First-principles data

[r2SCAN+rVV10] Rb2CaPaTe4 (P2/m): absolute local spin moment on Pa including SOC = 0.97 μB
[r2SCAN+rVV10] ZrBa₂Se₂S₂ (#139): root-mean-square displacement of barium along the c axis at 298 K = 0.098 Å, √⟨u_⊥c²⟩ of Ba at 298 K = 0.121 Å, root-mean-square displacement of zirconium along the c axis at 298 K = 0.106 Å, √⟨u_⊥c²⟩ of Zr at 298 K = 0.076 Å, root-mean-square displacement of selenium along the c axis at 298 K = 0.085 Å, √⟨u_⊥c²⟩ of Se at 298 K = 0.134 Å
[r2SCAN] Ag3P11 (Cm), (110) surface, ending in Ag over P and, on the other side, ending in P over P and Ag: average surface energy of the two slab faces = 0.59 J/m², mean tensile surface stress averaged over in-plane directions = -0.2 N/m
[r2SCAN] SnAlPt₂Ca (#129): total DOS at the Fermi energy calculated with SOC = 0.54 per eV per atom
[optB88-vdW] SnZnCu₂S₂Se₂ (#5): ΔH_f = -0.5 eV/atom
[r2SCAN+U shifted to the HSE06 gap] Mn₂OF₃ (#63): computed blueshift of the absorption onset from the bandgap = 0.18 eV, optical absorption edge at 10 μm⁻¹ (direct transitions only) = 2.00 eV, linear absorption coefficient (direct transitions, 589 nm) = 34 per μm, η_max of an ideal 0.5 μm thick solar cell (direct transitions only) = 25.2 %
[r2SCAN] In₅FeHf (#123): maximum local spin magnetic moment μ_spin within a sphere = 2.45 μB
[r2SCAN] PdYF₇ (#14): atomic volume = 14 Å^3/atom
[rVV10] InSbSe₃ (#36) (remark: without LO-TO splitting): highest-frequency Γ mode without LO–TO splitting = 205 1/cm
[r2SCAN] Ag2Au (I4/mmm), +2% biaxial strain in the (001) plane (remark: without LO-TO splitting): highest-frequency Γ mode without LO–TO splitting = 151 1/cm
[r2SCAN+rVV10] TaBiF₈ (#11): distance between the nearest tantalum and fluorine atoms = 1.85 Å, distance between the nearest bismuth and fluorine atoms = 2.19 Å
[r2SCAN] SnPt₂Ce (#194): density of electronic states at ε_F = 1.08 per eV per atom
[rVV10] rutile FeF₂ (#136): isotropic modulus of rigidity = 29.8 GPa, E_iso = 81.7 GPa, Poisson coefficient ν in the isotropic approximation = 0.368, elastic constant C11 = 115 GPa, elastic constant C12 = 95.3 GPa, elastic constant C13 = 87.9 GPa; vs experiment: C11 = 121.1 GPa (298 K), C12 = 98.72 GPa (1.5 K), C13 = 93.04 GPa (1.5 K)
[r2SCAN] B₂O₃ (#61): modulus of rigidity = 186 GPa, Young's modulus of elasticity = 441 GPa; vs experiment: B2O3 (amorphous): shear modulus = 6.9 GPa, Young's modulus = 17.5 GPa
[r2SCAN] Cu₄NiY₅ (#123): bandwidth of hyperbolic dispersion = 0.00 eV, interband ε_2 averaged over 800–2500 nm = 27
[r2SCAN+rVV10] AlIn₄AgTe₈ (#111), absolute temperature 300 K: κ_L along a = 2.1 W/m-K, lattice thermal conductivity along the b axis = 2.1 W/m-K, lattice part of the thermal conductivity along c = 1.1 W/m-K
[r2SCAN] Sr2CuAu4Sn3 (P-4m2): plasma frequency = 4.51 eV, root-mean-square Fermi velocity = 7.33 ×10⁵ m/s, resistivity–mean free path product (ρλ) = 18.6 ×10⁻¹⁶ Ω m², ħω_p,min = 3.53 eV, ω_p,max = 4.93 eV, electrical resistivity times electron mean free path (ρ·λ) for transport along the best axis = 15.2 ×10⁻¹⁶ Ω m²
[r2SCAN] MgLa₂S₃ (#164): elastic stiffness constant C11 = 120 GPa, elastic stiffness constant C12 = 48.7 GPa, elastic stiffness constant C13 = 59.5 GPa, elastic stiffness constant C33 = 125 GPa, elastic stiffness constant C44 = 51.5 GPa, elastic stiffness constant C14 = 8.1 GPa
[r2SCAN+U] Ba₂CoAs₂O₈ (#2): mean net atomic charge of Ba from Bader analysis = 1.68 e, mean net atomic charge of Co from Bader analysis = 1.39 e, mean net atomic charge of As from Bader analysis = 2.77 e, mean net atomic charge of O from Bader analysis = -1.29 e
[HSE06] BiAgBaS₃ (#11): computed energy band gap = 1.9 eV
[r2SCAN with HSE06 band edges] PtLa₂BaO₅ (#127), platinum-site manganese (MnPt): no-phonon line energy for electron trapping by the defect in charge state +1 = 1.90 eV, relaxation energy for electron capture in charge state +1 = 0.70 eV, average vibrational quantum for electron capture by a centre of charge +1 = 48 meV, luminescence peak if a centre of charge +1 captures an electron radiatively = 1.19 eV
[r2SCAN+rVV10] GaHgCl₃ (#4): B/G ratio = 1.82, speed of sound (longitudinal) = 2.36 km s⁻¹, speed of sound (transverse waves) = 1.33 km s⁻¹, mean acoustic wave velocity = 1.48 km s⁻¹, T_D = 150 K, minimum lattice thermal conductivity κ_min = 0.32 W/m-K
[r2SCAN, from the optical spectrum] Ti₃ON (#161): intraband plasma energy ħω_p = 3.08 eV
[r2SCAN with spin–orbit coupling] OsC₄O₄Cl₂ (#15): valence-band spin splitting = 0.00 meV, spin-splitting parameter α of the valence band = 0.00 eV Å, conduction band spin-splitting energy = 0.00 meV, linear spin-splitting coefficient of the conduction band = 0.00 eV Å